crystal & symmetry & system & functional & remark & result & observed \\
\hline
GeAs$_2$Te$_4$ & No. 166 & -0.5% (0001) biaxial strain & r2SCAN+rVV10 & - & calculated minimum direct band gap 0.343 eV & - \\
LiMoO$_2$(PO$_4$) & No. 14 & - & r²SCAN & without LO-TO splitting & top zone-centre optical mode 1142 cm^-1 & - \\
LaMg$_2$GaGe & No. 107 & - & r²SCAN & - & magnetic moment per atom 0.07 μB per atom & - \\
KNpSnBr$_6$ & No. 163 & - & r2SCAN+rVV10 shifted to the HSE06 gap & - & static index of refraction (electronic only) 1.84; ion-clamped dielectric constant 3.37; index of refraction n for 589 nm light 1.88; birefringence in the long-wavelength limit 0.025; birefringence value (Δn) at λ = 589 nm 0.027; Abbe no. 28 & - \\
chalcopyrite AgGaS2 & I-42d & -0.75% uniaxial strain along [001] & WC & - & atomic volume 21.2 Å³/atom & unstrained AgGaS2 (I-42d): volume = 21.30 Å³/atom (diffraction) \\
cadmium bromide & - & sheet & rev-vdW-DF2 & - & ionisation energy 7.36 eV & - \\
SrCrRuP$_2$ & No. 119 & 99Ru Mössbauer spectrum & r²SCAN & - & Ru IS vs. Ru metal -0.35 mm/s; electric quadrupole interaction parameter eQV_zz for ruthenium 0.30 mm/s; EFG tensor eigenvalue V$_{zz}$ for Ru 3.88 ×10²¹ V/m²; ruthenium electric field gradient (EFG) asymmetry parameter 0.00 & - \\
UIn$_{2}$I$_{4}$Cl$_{2}$ & C2/m & - & r2SCAN+rVV10 & - & atomic volume 37.6 Å³/atom & - \\